Formula	Space group	Case	Functional	Result	observed
PdAu₂	I4/mmm	-	r²SCAN	formation energy -0.09 eV/atom	-
KYS₂	R3̄m	lattice fixed to that of KBiS₂	r2SCAN+rVV10	theoretical energy gap 2.82 eV	KYS2 (R-3m): band gap 4.01 eV (doped, band edge in photoluminescence excitation)